At the r²SCAN+U level, K1 O6 U2 (space group P4/nmm) shows a formation enthalpy of -3.2 eV/atom.
At the PET-OMat-S (machine-learned potential) level, NbMoCN (space group P3m1) shows a formation enthalpy of -0.4 eV/atom.
According to r²SCAN+rVV10, BaGa2SnSe6 (space group P1) has a formation enthalpy of -1.0 eV/atom.
According to GGA-PBEsol, zinc-blende CdS (space group F-43m) has a formation enthalpy of -0.6 eV/atom. Measurements on it find a formation enthalpy of -148 kJ/mol (at 298 K, by oxide melt solution calorimetry).